Calculated properties

We ran DFT-r2SCAN on Ru2TiGe (Fm-3m) and found that its formation energy is -0.76 eV/atom. When Ag<sub>3</sub>Fe<sub>2</sub>O<sub>5</sub> (#2) is calculated with r²SCAN+U, the magnetic moment is 0.00 μB/atom. We ran DFT-PBEsol on 4H-Ag ((0001) biaxial strain, ε = -4.5%) and found that its volume is 15.7 Å³/atom. When unstrained Ag (P63/mmc) is measured, the volume is 18.04 Å³/atom (diffraction). When TiVMo<sub>2</sub>O<sub>6</sub> (#146) is calculated with r²SCAN+U+rVV10, the energy above competing phases is 25 meV/atom. We ran PBE+D3(BJ) on HfSSe (#156) (uniaxial [0001] strain of +4.5%) and found that its energy relative to the unstrained cell is 4.695 meV/atom and its uniaxial stress, positive in tension is 1.376 GPa. We ran DFT-r2SCAN on BaPdSb (#198) and found that its magnetic moment is 0.00 μB/atom. We ran DFT-HSE06 on Cs2KSc3Zr2S10 (Cm) and found that its calculated least direct gap is 2.78 eV. When zinc-blende InP (F-43m) (-2.4% uniaxial strain along [111]) is calculated with DFT-PBEsol, the Poisson's ratio (Hill average) is 0.302, the longitudinal speed of sound in a polycrystal is 4.836 km/s, the transverse speed of sound in a polycrystal is 2.574 km/s and the elastic Debye temperature is 292.4 K. As measured, unstrained InP (F-43m) has a Poisson's ratio of 0.292 (isotropic average of measured elastic constants), a longitudinal speed of sound of 4.99 km/s and a transverse speed of sound of 3.08 km/s. As measured, unstrained InP (zincblende, F-43m) has a Debye temperature of 321 K (0 K). When tetragonal BiOBr is calculated with HSE06, of the electrons alone, at long wavelengths, the birefringence is 0.492 and the refractive index is 2.237. In the lab, BiOBr (layered BiOBr, P4/nmm) shows a refractive index of 2.2 (nanostructure, at 1550 nm, in the basal plane, spectral ellipsometry). We ran PBE+D3(BJ) on an atomically thin sheet of ordered Sn<sub>0.75</sub>Ge<sub>0.25</sub>S<sub>2</sub> (#10) (2-layer stack) and found that its cleavage energy is 0.34 J/m2. We ran DD-r²SCANH with spin-orbit coupling on montroydite (HgO) (#62) and found that its excess of the least direct gap over the band gap by DD-r2SCANH is 0.46 eV. When ScMnFe<sub>4</sub> (#216) is calculated with DFT-r2SCAN, the largest atomic moment is 3.84 μB, the magnetisation is 1.80 T, the size of the spin polarisation at Fermi level is 74 % and the lead of parallel spins over the best other order is 36.5 meV per magnetic atom. We ran r²SCAN+U on CoV<sub>2</sub>O<sub>5</sub> (#15) and found that its calculated band gap is 0.85 eV. We ran DFT-r2SCAN on rorisite (CaClF) (#129) and found that its density is 3.05 g/cm³, its energy above competing phases is -28 meV/atom and its cohesive energy is 4.94 eV/atom. We ran DFT-PBEsol on L12 Pt<sub>3</sub>In and found that its density is 18.26 g/cm³, its mean distance to the nearest neighbour is 2.823 Å, its lattice constant a is 3.993 Å and its mean distance from the Pt site to its 12 nearest neighbours is 2.823 Å. When it is measured, the density is 18.33 g/cm³ (yixunite, given as specific gravity) and a = 3.99 Å (Cu3Au type). We ran SevenNet-0 (machine-learned potential) on tetragonal BaO2 (I4/mmm) (-2.4% biaxial strain in the (001) plane) (remark: without LO-TO splitting) and found that its highest zone-center phonon is 858 cm-1. Experiment gives unstrained BaO2 (I4/mmm) a highest zone-centre phonon of 843 cm⁻¹ (powder, Raman).